Simulation summary

Cs2LiAlAs2 in Ibam, no. 72
functional: HSE06
calculated band gap E_g: 2.13 eV

SrHfTeO6 in P-31c, no. 163
functional: HSE06
calculated band gap E_g: 4.84 eV

Zn2Cd2Se3Te in Pm
functional: r²SCAN
calculated band gap E_g: 0.65 eV

MnRh3In2 in P-3m1, no. 164
functional: r²SCAN
calculated band gap E_g: 0.00 eV

TlCoS4 in P-1, no. 2
functional: r2SCAN+rVV10
calculated band gap E_g: 0.79 eV

BaCdAl2Si in Imm2
functional: WC
calculated band gap E_g: 0.00 eV

HfGa2Al in I4/mmm
functional: r²SCAN
calculated band gap E_g: 0.00 eV

Ag5AuTe3 in C2/c, no. 15
functional: HSE06
calculated band gap E_g: 0.00 eV

SiC in P3m1, -1.5% biaxial strain in the (11-20) plane
functional: BEEF-vdW
calculated band gap E_g: 1.78 eV
expt.: unstrained SiC (α, P63mc): band gap 3.0 eV (300 K)

CsPbBr3 in Cmcm, no. 63
functional: LDA (VWN)
calculated band gap E_g: 2.59 eV

rock-salt SrO in Fm-3m
functional: HSE06
calculated band gap E_g: 4.79 eV
expt.: band gap 5.8 eV

PbS in P21/m, no. 11
functional: HSE06
calculated band gap E_g: 1.23 eV
expt.: PbS (Fm-3m): band gap 0.41 eV (powder, diffuse reflectance)

ZnSnAs2 in R3m, no. 160
functional: r²SCAN
calculated band gap E_g: 0.00 eV
expt.: ZnSnAs2 (I-42d): band gap 0.7 eV

Tl6SnCl8 in R-3, no. 148
functional: HSE06
calculated band gap E_g: 3.54 eV

Cu2AlSe2S in Cc, no. 9
functional: HSE06
calculated band gap E_g: 0.00 eV

PtNi in R-3m, no. 166, AFM, alternating (0001) planes
functional: BEEF-vdW
calculated band gap E_g: 0.00 eV
expt.: Pt0.5Ni0.5 (alloy, disordered fcc, Fm-3m): band gap 0 eV (a metal, no gap)

KAu in P-6m2, no. 187
functional: DD-r2SCANH
calculated band gap E_g: 2.72 eV

L12 ZrRh3, (111) biaxial strain, ε_∥ = +3.6%, ε_⊥ = 0
functional: HSE03
calculated band gap E_g: 0.00 eV

TaAu5 in P4/mmm, no. 123, -1.5% uniaxial deformation along [100]
functional: r²SCAN
calculated band gap E_g: 0.00 eV

HfMoTa2O8 in P2/m, no. 10, periodic 1/1 multilayer
functional: HSE06+D3(BJ)
calculated band gap E_g: 1.25 eV

Pa2VO6 in Pnnm, no. 58
functional: r²SCAN
calculated band gap E_g: 0.60 eV

Na2LaScSeS3 in Pm, no. 6, (010)-plane biaxial strain: +1%
functional: HSE06
calculated band gap E_g: 2.87 eV

NdZnTl in P63/mmc
functional: r²SCAN
remark: 4f levels left out
calculated band gap E_g: 0.00 eV

Hf4BN3 in Pm-3m, no. 221
functional: HSE06
calculated band gap E_g: 0.00 eV